Calculated properties

BaCo₂As₂O₈ [R-3, rhombohedral] by r2SCAN+U → net magnetization 0.5 μB/atom
V₄Ga₂O₉ [C2/c, monoclinic] by HSE06 hybrid DFT → ion-clamped dielectric constant 4.95, index of refraction (n) 2.23, birefringence Δn 0.097, R (below Eg) 0.144, electronic polarizability 20.4 Å³ per formula unit
Zn₄Cu₈Ca [I4/mmm, tetragonal] by r2SCAN meta-GGA → resistivity–mean free path product along the worst axis 11.8 ×10⁻¹⁶ Ω m²
Y3Ti on amorphous Al2O3 by r2SCAN meta-GGA (remark: a learned potential made the glass; this method failed a lab check: effective work function on HfO₂) → effective gate work function φm,eff 3.40 eV
NaAsS₂ [P2₁/c, monoclinic], r2SCAN-optimized structure by G₀W₀@PBE → computed smallest direct gap 2.32 eV [lab value: band gap 2.23 eV]
Ru₃Ba₂O₁₀ [C2/m, monoclinic] by r2SCAN meta-GGA (remark: has imaginary modes; without LO-TO splitting) → maximum zone-center phonon frequency (no LO-TO splitting) 731 cm⁻¹
SrGeOS₂ [P2₁2₁2₁, orthorhombic] by r2SCAN meta-GGA → hole effective mass along [100] 1.6 m_e, m*h,∥c 4.4 m_e, hole effective mass along b 5.5 m_e
Mo₁₄VTi [Cmmm, orthorhombic] by r2SCAN meta-GGA → bare conduction-electron plasma energy Ep 7.01 eV, minimum Drude plasma frequency over polarization directions 6.69 eV, lowest plasmon frequency 11.14 eV, plasmonic FOM (−Re ε/Im ε) at 633 nm 0.07, percentage of solar radiation absorbed by an opaque slab 33 %, light transmittance τv of a 10 nm layer 14 %
BaRh2Si9 [C2/c] by r2SCAN meta-GGA → elastic constant C46 -5.5 GPa
AlW₂V₂ [C2/m, monoclinic] by r2SCAN meta-GGA → net magnetization 0.0 μB/atom
Tb₂BaS₄ [Pnma, orthorhombic] by r2SCAN+rVV10 → valence-band separation Ev1 − Ev2 0.01 eV
K3AuO [Pm-3m], temperature: 900, bands: hse06, carriers: holes, doping: 19 by r2SCAN's bands fitted to HSE06's (with spin-orbit coupling) → HSE06+SOC band gap of the bands used 1.41 eV
PtSc₂Ge₂ [C2/m, monoclinic] by r2SCAN meta-GGA → number of 3d electrons per scandium atom in filled states 1.8, occupied Sc 3d band centre relative to EF -2.25 eV, number of 5d electrons per platinum atom in filled states 9.0, occupied Pt 5d band centre relative to EF -4.31 eV, number of 4s electrons per germanium atom in filled states 1.4, occupied Ge 4s band centre relative to EF -9.39 eV
SnNi₂U₂(100) [P4/mbm, tetragonal], 13.3 Å thick film by PET-OMat-S (machine-learned potential) → E_surf 1.5 J/m²
Pb₂CdO₂At₂ [C2/m, monoclinic] by r2SCAN+rVV10 → distance to the convex hull 2 meV/atom, mass per unit volume 8.77 g/cm³, ΔHf (incl. SOC) -0.882 eV per atom
In3AlN3As [P3m1] by HSE06 hybrid DFT (remark: without LO-TO splitting) → maximum zone-center phonon frequency (no LO-TO splitting) 705 cm⁻¹
NbTiRaNaO₆ [F-43m, cubic] by HSE06 hybrid DFT → computed smallest direct gap 3.02 eV, computed fundamental gap including spin–orbit effects 2.99 eV, computed spin-orbit-corrected direct band-gap energy 2.99 eV
GaAl3N3Bi [P3m1] by DFT-LDA → enthalpy of formation -1.1 eV per atom
C15H13N3O5 [P-1] by r2SCAN+rVV10 → enthalpy of formation -0.1 eV per atom
Sn₂FeBaF₈ [P-1, triclinic] by r2SCAN+U → lattice vibrational free energy at 50 K 36 meV/atom, lattice vibrational free energy at 100 K 33 meV/atom, lattice vibrational free energy at 200 K 14 meV/atom, lattice vibrational free energy at 298 K -14 meV/atom, lattice vibrational free energy at 600 K -143 meV/atom, lattice vibrational free energy at 1000 K -372 meV/atom
KIn3Cr2O8(OH)6 [R-3m], electrons by HSE06+SOC (remark: The electrons are so heavy that they may hop rather than move in bands, which the calculation assumes) → Seebeck coefficient at 600 K and a carrier concentration of 1e+18 cm⁻³ -811 uV/K, Seebeck coefficient at 600 K and a carrier concentration of 1e+19 cm⁻³ -612 uV/K, Seebeck coefficient at 600 K and a carrier concentration of 1e+20 cm⁻³ -414 uV/K, Seebeck coefficient at 600 K and a carrier concentration of 1e+21 cm⁻³ -214 uV/K
SnCr₂GeO₈ [C2/m, monoclinic] by r2SCAN+U shifted to the HSE06 gap → RI (long-wavelength limit) 2.59, ion-clamped dielectric constant 6.69, RI at 589 nm 2.80, birefringence in the long-wavelength limit 0.897, double refraction for 589 nm light 0.810, photon energy at which the direct absorption coefficient reaches 1 μm⁻¹ 1.76 eV
amorphous SiO2, Al on Si's site by HSE06 hybrid DFT (remark: this method missed its lab check; a learned potential made the glass; HSE06 spreads holes too much in silica) → standard deviation of the vertical 0 → -1 trap level above the valence band edge, taken over sites 0.40 eV, standard deviation of the vertical -1 → 0 trap level above the valence band edge, taken over sites 0.15 eV
Hg₂SeS [I-42d, tetragonal] by r2SCAN+SOC (remark: The undoped crystal's own electrons and holes change the coefficient by 10 μV/K or more up to 10¹⁹ per cm³ at 300 K, up to 10²⁰ at 600 K and up to 10²⁰ at 900 K, and the second set's often at heavier doping and lower temperature too. Those values, of which some even have their sign reversed, hang on the gap, and on giving electrons and holes the same relaxation time. r2SCAN can close a real gap. HSE06 gives these bands a gap of 0.01 eV) → intrinsic σ/τ at 300 K 0.89 ×10¹⁸ per Ω m s, intrinsic σ/τ at 600 K 2.3 ×10¹⁸ per Ω m s, intrinsic σ/τ at 900 K 4.1 ×10¹⁸ per Ω m s
Sn₆AsSe₃S₂ [C2/m, monoclinic] by r2SCAN+rVV10 → resistivity–mean free path product along the worst axis 31.5 ×10⁻¹⁶ Ω m²
La₂CaS₄ [I-42d, tetragonal], calculated at 300 K by r2SCAN meta-GGA → frequency at which the normalised accumulated lattice thermal conductivity reaches 50% 43 cm⁻¹, frequency at which the normalised accumulated lattice thermal conductivity reaches 90% 130 cm⁻¹
CoZrP [Pnma, orthorhombic] by r2SCAN meta-GGA → imaginary part of the interband dielectric function at 3 eV 17, imaginary part of the interband dielectric function at 5 eV 10
ZnY₂S₄ [Pnma, orthorhombic], native S interstitial, at the chemical potential limit most favorable to the defect by r2SCAN with HSE06 band edges (remark: further charges may be stable) → formation energy (EF = Eg/2) 0.85 eV
HgNiCl5 [C2/c] by r2SCAN+U+rVV10 → energy offset ΔE to the next same-spin valence band 0.02 eV
WCs₂Cl₄F₂ [C2/m, monoclinic] by r2SCAN+U+rVV10 → largest on-site spin moment (sphere-integrated) 0.87 μB
Rb2AgPbBr5 [Cmc21] by r2SCAN+rVV10 → number of 6p electrons per lead atom in filled states 1.4, number of 4p electrons per bromine atom in filled states 5.6, barycentre of the filled part of the Br 4p band referenced to the valence band edge Ev -1.93 eV
InSc₂N₃ [I4/mmm, tetragonal] by mTASK (remark: doubtful) → CBM effective mass 0.37 m_e